Compound	Space group	System	lab value	Theory	Theoretical band-gap energy [eV]
ordered GaTe$_{0.75}$Se$_{0.25}$	P3m1, trigonal	-	-	HISS+SOC	1.24
Bi2Ti2O7	Fd-3m	-	band gap 3.0 eV	GW (G₀W₀@r2SCAN)	4.08
CuH	P63mc	-	-	HSE06	1.52
GeNb$_{2}$O$_{6}$	C2/c, monoclinic	-	-	HSE06	2.75
rock salt CdS	-	-	CdS (wurtzite, P63mc): band gap 2.45 eV (direct)	DD-RSH-CAM	1.55
W2Nb2Si7Ge	I4mm	-	-	r2SCAN+SOC	0.00
CdSn2Te3	I4/mmm	-	-	HSE06	0.00
Cs2Li2PaS4	C2/m	-	-	r2SCAN+rVV10	0.78
CrO$_{6}$V$_{2}$	Pc, monoclinic	-	-	HSE06	2.00
wurtzite CdTe	P6$_{3}$mc, hexagonal	-	CdTe (P63mc): band gap 1.47 eV (film, UV-Vis absorption)	HSE06	1.55
NaRhS$_{2}$	R$\bar{3}$m, rhombohedral	-	-	DSH	2.41
IrPTe	P21/c	-	-	HSE06	1.34
F$_{6}$MnTi	P$\bar{1}$, triclinic	-	-	HSE06	3.97
FGaO$_{3}$Zn$_{2}$	P4$_{1}$, tetragonal	-	-	r2SCAN	2.26
AgInSe$_{2}$	P$\bar{4}$2$_{1}$m, tetragonal	same cell size and shape as YAgSe$_{2}$	unstrained AgInSe2 (chalcopyrite, I-42d): band gap 1.24 eV (direct)	PBEsol	0.00
AsCdInS	R3m, rhombohedral	-	-	HSE06	0.92
FrHgSe$_{3}$Y	Cmcm, orthorhombic	-	-	r2SCAN+rVV10	1.77
Ge$_{2}$LaNi$_{2}$	I4/mmm, tetragonal	-	band gap 0 eV (a metal, no gap)	HISS+SOC	0.00
ordered Ba$_{0.5}$Ca$_{0.5}$AgAs	P$\bar{3}$m1, trigonal	(11$\bar{2}$0) in-plane biaxial strain of +1%	-	r2SCAN+SOC	0.15
Cl$_{6}$Cu$_{2}$Ti	R3, rhombohedral	-	-	mTASK	1.20
HfTaWMo	Pm	on the lattice of TiTaWMo	-	HSE12s	0.00
aragonite-type CO$_{3}$Sr	-	-	-	LDA	4.30
Ir$_{5}$Ta(100)	Cmmm, orthorhombic	d$_{slab}$ = 5.8 Å	-	PBEsol	0.00
O$_{2}$RbTl	R$\bar{3}$m, rhombohedral	-	-	HSE06	2.03